First-principles data

formula	space group	system	theory	volume [Å³/atom]	measured
KNbWO6	R3m	-	r²SCAN	13.5	-
tetragonal Na2CuO2	I4/mmm	-	PBEsol	13.9	-
cubic RuCu2Al	F-43m	-	r²SCAN	12.6	-
TeO2	P212121	-	r2SCAN+rVV10	15.1	volume 15.23 Å³/atom (diffraction)
monoclinic LiAsO3	C2/c	-	r2SCAN+D4	11.4	volume 11.80 Å³/atom (diffraction)
monoclinic Li5NbO5	C2/m	-	r2SCAN+rVV10	9.6	-
dhcp Ag	-	-	LDA	16.0	volume 18.04 Å³/atom (diffraction)
monoclinic Ni5O3(OH)4	C2	-	r²SCAN	8.2	-
GaAlI2Cl2	Fmm2	-	r²SCAN	36.5	-
tetragonal SrCu2As2	I4/mmm	-	r²SCAN	19.0	-
rock-salt AgBr	-	-	PBEsol	22.8	volume 24.04 Å³/atom (diffraction)
tetragonal KLaTc2O6	P4/mmm	-	r²SCAN	12.4	-
Bi2Sn2Te5	P-3m1	-	optB86b-vdW	33.9	-
dolomite CaMgC2O6	-	-	RPBE	11.5	volume 10.67 Å³/atom (297 K, diffraction)
cubic RuOs3Si4	Im-3m	-	PBEsol	12.6	-
monoclinic Al2TaNbO8	Cm	-	PBE	12.1	-
monoclinic KSbSe2	C2/c	-	r2SCAN+rVV10	32.1	KSbSe2 (P-1): volume 30.48 Å³/atom (diffraction)
NaLiSe	F-43m	-	PBEsol	22.1	-
orthorhombic BaPdRuO5	Cmcm	-	r²SCAN	13.7	-
AlN	-	under biaxial strain of -2% in the (0001) plane	PET-OMat-S (machine-learned potential)	10.3	unstrained AlN (P63mc): volume 10.43 Å³/atom (diffraction)
tetragonal ordered Si0.5Ge0.25Sn0.25	P-4m2	under biaxial strain of +1% in the (001) plane	CHGNet 0.3.0 (machine-learned potential)	25.0	-
rhombohedral NaInO2	R-3m	-	PBEsol	15.2	-
RbNb2O4	Cmm2	-	r²SCAN	15.2	-
Rb2KTaSe4	Fddd	-	r²SCAN	39.4	-